Simulation summary

compound  space group  system  functional  remark  result  measured
trigonal BaSi2  P-3m1  +0.75% biaxial strain in the (11-20) plane  MS1  -  average volume per atom 26.0 Å³ per atom  unstrained BaSi2 (P-3m1): volume 25.20 Å³/atom (diffraction)
orthorhombic K₂VF₅  #71  -  r2SCAN+U  -  K/μ 2.33; longitudinal sound velocity 4.80 km/s; transverse sound velocity 2.51 km/s; average elastic wave velocity vm 2.81 km/s; Debye temperature θD 328 K; minimum lattice thermal conductivity 0.84 W m⁻¹ K⁻¹  -
Fe2PaO4  C2/m  -  r2SCAN+U  -  computed band gap with SOC 0.09 eV  -
rhombohedral CaIr₃Si₇  #167  Ga at infinite dilution  r2SCAN meta-GGA  it replaces Si; with a chemical potential of -0.13 eV for the replaced atom  dissolution energy from the elemental solute 0.33 eV  -
rhombohedral HgCdTeSe  #160  F_Se, in the growth that favours it most  r2SCAN+rVV10 with HSE06 band edges  -  formation energy (charge +1, Fermi level at VBM) 0.94 eV; formation energy (charge -1, Fermi level at VBM) 1.50 eV  -
monoclinic Sr₈CoMn₂N₈  #12  -  r2SCAN meta-GGA  -  degree of spin polarization of the current 100 %  -
cubic Ti₆Ni₇Al₁₆  #225  -  r2SCAN meta-GGA  -  Ti RMS displacement per axis at 0 K 0.046 Å; Ni RMS displacement per axis at 0 K 0.040 Å; Al RMS displacement per axis at 0 K 0.048 Å  -
orthorhombic HfTa₂C₃  #71  -  r2SCAN meta-GGA  -  average volume per atom 11.5 Å³ per atom  -
2H-AgCoO2  P63/mmc  temperature: 300, mass of: Ag, mass: 59.0  Boltzmann equation in r2SCAN, with Ag's mass set to 59  -  average lattice thermal conductivity at 300 K (BTE, r2SCAN) with the atomic mass of one element changed 78.15 W m⁻¹ K⁻¹; r2SCAN Boltzmann-transport lattice thermal conductivity κl along the best-conducting direction at 300 K after mass substitution on one element 93.90 W m⁻¹ K⁻¹; lowest directional κL at 300 K (r2SCAN, phonon BTE, mass of one element altered) 46.64 W m⁻¹ K⁻¹; ratio of κph along the most conductive direction to that along the least conductive at 300 K with one element assigned a different mass (Boltzmann transport, r²SCAN meta-GGA) 2.01; direction-averaged κL at 300 K without isotope scattering (r2SCAN phonon BTE, modified atomic mass for one element) 79.27 W m⁻¹ K⁻¹; mean fractional linewidth ⟨Γ/ω⟩ at T = 300 K from the phonon BTE (r2SCAN, one element assigned a different mass) 0.43 %  -
rhombohedral KTlV₂Br₈  #148  -  r2SCAN+U+rVV10 shifted to the HSE06 gap  -  refractive index for 589 nm light polarised normal to the c axis 1.92; index of refraction for c-polarized light (589 nm) 1.94  -
hexagonal gold monocyanide  #183  -  HSE06 hybrid DFT  -  high-frequency dielectric constant 5.60; refraction index 2.37; birefringence 0.019; below-bandgap Fresnel reflectance 0.165; electronic part of the polarisability (αel) 7.02 Å³ per formula unit  -
B1 magnesium monoxide  -  F_O–Li_Mg pair  r2SCAN meta-GGA  -  lowest energy found at a separation of 3.64 Å relative to the nearest-neighbor pair (charge state 0) 0.42 eV; lowest energy found at a separation of 4.7 Å relative to the nearest-neighbor pair (charge state 0) 0.38 eV  -
tetragonal NdIrSi₃  #107  -  r2SCAN meta-GGA  -  (1/ρ)(dρ/dT) at 300 K 0.39 % per K; specific electrical resistance at 77 K 3.5 μΩ-cm; 8 nm wire resistivity at 300 K along the best of three axes 49 μΩ-cm; electronic mean free path λ at T = 300 K weighted by contribution to the current 7.8 nm; Drude momentum relaxation time at 300 K 11 fs; carrier thermal conductivity at 300 K according to the Wiedemann–Franz law 26 W m⁻¹ K⁻¹  -
rhombohedral ZnInAsTe  #160  -  HSE06+SOC  -  undoped thermopower at 600 K with ∇T along a -514 uV/K; undoped thermopower at 900 K with ∇T along a -341 uV/K; Seebeck tensor component Scc at 600 K without doping -432 uV/K; Seebeck tensor component Scc at 900 K without doping -262 uV/K  -
orthorhombic K₂ZnSi₂O₆  #20  -  r2SCAN meta-GGA  -  elastic modulus c44 31.4 GPa; elastic modulus c55 42.4 GPa; elastic modulus c66 27.8 GPa  -
rhombohedral barium metatitanate  -  -0.8% uniaxial strain along [1-100]  r2SCAN meta-GGA  -  lowest zone-centre optic mode frequency (negative when imaginary) 109.7 cm-1; Tr(κL)/3 at 300 K 5.687 W m⁻¹ K⁻¹; κ_lat ⊥ c at 300 K 6.085 W m⁻¹ K⁻¹; c-axis phonon thermal conductivity κph at T = 300 K 4.891 W m⁻¹ K⁻¹; average lattice thermal conductivity of the isotopically pure crystal at 300 K 5.708 W m⁻¹ K⁻¹  unstrained BaTiO3 (P4mm): thermal conductivity 3 W/(m K) (ceramic), thermal conductivity 5 W/(m K) (single crystal, in the basal plane, 300 K, steady state), thermal conductivity 2.6 W/(m K) (single crystal, along c, 295 K, frequency-domain thermoreflectance)
orthorhombic CdIn₂Br₄  #55  -  r2SCAN+rVV10  -  me* (DOS) 1.2 m₀; effective density of states in the conduction band at 300 K 3.2e+19 per cm³; energy offset of the second conduction band from the first 0.00 eV; mh* 0.84 m₀; m*_DOS,h 1.3 m₀; valence band effective density of states Nv at 300 K 3.9e+19 per cm³  -
orthorhombic La₂Zn₃Al₅  #72  -  r2SCAN meta-GGA  -  DOS at the Fermi level 0.25 per eV per atom  -
B1 CdO(100) with a face-centered cubic Al(111) overlayer  -  -  r2SCAN+rVV10  -  closest atomic contact across the interface 1.85 Å; interface dipole Δ 0.742 eV  -
orthorhombic Y₂ScRhGa₃Si₂  #38  -  r2SCAN meta-GGA  -  interband part of Im ε(ω) at a photon energy of 3 eV 19; interband part of Im ε(ω) at a photon energy of 5 eV 9.6  -
tetragonal Fr₅CuO₂Te  #123  -  HSE06 hybrid DFT  -  computed smallest direct gap 1.50 eV; computed band gap with SOC 1.49 eV; computed smallest direct gap including spin–orbit coupling (SOC) 1.51 eV  -
half-Heusler CePtBi  -  at 300 K  r2SCAN+rVV10  -  frequency below which phonons contribute 50% of κL in 100 nm grains 51 cm-1; frequency below which phonons contribute 90% of κL in 100 nm grains 94 cm-1  -
hexagonal Mg₁₄HfZn  #187  -  r2SCAN meta-GGA  -  interband part of Im ε(ω) at a photon energy of 3 eV 7.2; interband part of Im ε(ω) at a photon energy of 5 eV 1.3  -
monoclinic CsKAuP  #11  at 2 GPa  r2SCAN+D4  -  average volume per atom 29.0 Å³ per atom  -
cubic La₂Rh₆B(111)  #225  outermost layer LaRh₃, subsurface B  r2SCAN meta-GGA  -  work function φ 3.65 eV  -
monoclinic As₂Te₃(100)/orthorhombic SrCO₃(100) stack  -  -  r2SCAN+rVV10 with HSE06 band edges  -  valence-band offset (film minus the substrate) 2.32 eV; conduction-band offset (film minus the substrate) -3.41 eV  -
tetragonal Y₂IrAu₃Al₄  #115  -  r2SCAN meta-GGA  -  bulk elastic modulus 118 GPa  -
tetragonal NaNiPS₄  #140  -  r2SCAN meta-GGA  -  energy above the hull (EAH) 15 meV per atom; cohesive energy Ec 3.65 eV per atom; crystallographic density Dx 2.52 g cm⁻³  -
cubic Ti₃AlN  #221  -  HISS  -  average volume per atom 13.6 Å³ per atom  -
hexagonal PtNi₇  #187  -  OFR2  -  net spin moment 0.61 μB per atom  -
cubic Fe₄O₄(AsO₄)₃  #215  -  r2SCAN+U  -  formation enthalpy -1.18 eV per atom  -
O'3-sodium nickel dioxide  -  -  r2SCAN meta-GGA  -  bulk elastic modulus 131 GPa  bulk modulus 119.6 GPa (monoclinic Jahn-Teller distorted layered, 290 K, high-pressure neutron powder diffraction)